DFT results

Calculations on spinel Ge₃N₄ (under biaxial strain of -2.4% in the (110) plane, other dimensions fixed) with HSE06+BSE yield a reflectivity R(λ = 589 nm) of 18.42 % and an index of refraction at 589 nm of 2.504. When unstrained Ge3N4 (Fd-3m) is measured, the refractive index is 2.4 (Brillouin scattering combined with laser ultrasonics).
Calculations on KNiO6I [P312] with r²SCAN (remark: doubtful: two programs disagree under PBEsol) yield a reflectivity R(λ = 589 nm) of 30.32 %, a k (589 nm) of 0.978 and an index of refraction at 193 nm of 1.240.